Simulation summary

α-AgSbS2 (C2/c) by r2SCAN meta-GGA -> enthalpy of formation -0.26 eV atom⁻¹ [lab value: AgSbS2 (phase not stated): formation enthalpy = -103 kJ/mol, or -0.267 eV/atom (298 K, EMF)]
orthorhombic Pd3 Sc2 Si2 (No. 55) by r2SCAN meta-GGA -> enthalpy of formation -0.98 eV atom⁻¹
tetragonal Pb1 Si3 (No. 115) by DFT-LDA (remark: doubtful: it includes the strain energy of another functional's geometry) -> enthalpy of formation 0.29 eV atom⁻¹
orthorhombic Mo1 Pt1 Rh1 (No. 44) by r2SCAN meta-GGA -> enthalpy of formation -0.32 eV atom⁻¹
Ba6Sb2P (P21/c) by r2SCAN+rVV10 -> enthalpy of formation -1.06 eV atom⁻¹
orthorhombic Co2 Ga2 Sr1 (No. 70) by WC (remark: doubtful: it includes the strain energy of another functional's geometry) -> enthalpy of formation -0.23 eV atom⁻¹
rhombohedral H1 I1 Te1 Zr1 (No. 160) by rVV10 -> enthalpy of formation -0.93 eV atom⁻¹
brannerite-type MgV2O6 by HSE06 hybrid DFT (remark: it relaxed far from the starting structure) -> enthalpy of formation -2.53 eV atom⁻¹ [lab value: formation enthalpy = -2200 kJ/mol (298 K, Kubaschewski's thermochemical tables)]
rhombohedral Cd2 O12 Pd1 Pt1 Sm4 (No. 146) by r2SCAN meta-GGA -> enthalpy of formation -2.28 eV atom⁻¹
CsLiFeCl4 (P-1) by r2SCAN+U+rVV10 -> enthalpy of formation -1.78 eV atom⁻¹
WB2 (R-3m) by r2SCAN meta-GGA -> enthalpy of formation -0.35 eV atom⁻¹
monoclinic Cd1 O3 Sn1 (No. 11) by DFT-LDA (remark: doubtful: it includes the strain energy of another functional's geometry) -> enthalpy of formation -1.69 eV atom⁻¹
NbCoB3 (Cmcm) by GGA-PBEsol -> enthalpy of formation -0.66 eV atom⁻¹
orthorhombic Au3 Os7 Ta20 (No. 38) by r2SCAN meta-GGA -> enthalpy of formation -0.30 eV atom⁻¹
monoclinic B12 H12 Ho1 (No. 15) by r2SCAN meta-GGA -> enthalpy of formation -0.29 eV atom⁻¹
tetragonal As1 Rb1 Sr1 (No. 129) by r2SCAN meta-GGA -> enthalpy of formation -0.98 eV atom⁻¹
CdTiTeO6 (P-31c) by r2SCAN meta-GGA -> enthalpy of formation -1.92 eV atom⁻¹
MgAuZn (Cmcm) by r2SCAN meta-GGA -> enthalpy of formation -0.42 eV atom⁻¹
monoclinic Pt1 S6 Se2 (No. 12) by r2SCAN+D3(BJ) -> enthalpy of formation 0.00 eV atom⁻¹
tetragonal Mn4 Se2 Sn1 Te3 (No. 119) by MACE-MPA-0 (machine-learned potential) -> enthalpy of formation -0.24 eV atom⁻¹
rhombohedral Be1 Pb4 S5 (No. 166) by GGA-PBEsol -> enthalpy of formation -0.44 eV atom⁻¹
Ga3Al4P6Sb (R3m) by r2SCAN+rVV10 -> enthalpy of formation -0.55 eV atom⁻¹
monoclinic Ga2 O7 Si2 (No. 12), no spin by r2SCAN+U+rVV10 -> enthalpy of formation -2.63 eV atom⁻¹
tetragonal Ca1 Cu1 N1 P1 (No. 129) by HSE06 hybrid DFT -> enthalpy of formation -0.71 eV atom⁻¹
tetragonal Ag1 Al1 I4 (No. 112) by r2SCAN+rVV10 -> enthalpy of formation -0.61 eV atom⁻¹
Sc2MgRh3 (P-3m1) by r2SCAN meta-GGA -> enthalpy of formation -0.93 eV atom⁻¹
orthorhombic Mn1 O5 Rh1 Zr1 (No. 55) by r2SCAN+U -> enthalpy of formation -2.26 eV atom⁻¹
KHgO (C2/m) by MACE-MPA-0 (machine-learned potential) -> enthalpy of formation -0.81 eV atom⁻¹
monoclinic Ba2 Cu1 F14 Mg1 V2 (No. 15) by r2SCAN+U -> enthalpy of formation -3.41 eV atom⁻¹
monoclinic Co1 Li3 Mn1 Ni1 O6 (No. 5) by r2SCAN+U -> enthalpy of formation -1.86 eV atom⁻¹
trigonal Ge3 N4 (No. 159) by r2SCAN meta-GGA (remark: doubtful: two programs disagree under PBEsol) -> enthalpy of formation -0.16 eV atom⁻¹ [lab value: Ge3 N4 (phase not stated): formation enthalpy = -65.27 kJ/mol (298 K)]
orthorhombic La1 Mg4 Ni1 (No. 51) by r2SCAN meta-GGA -> enthalpy of formation -0.14 eV atom⁻¹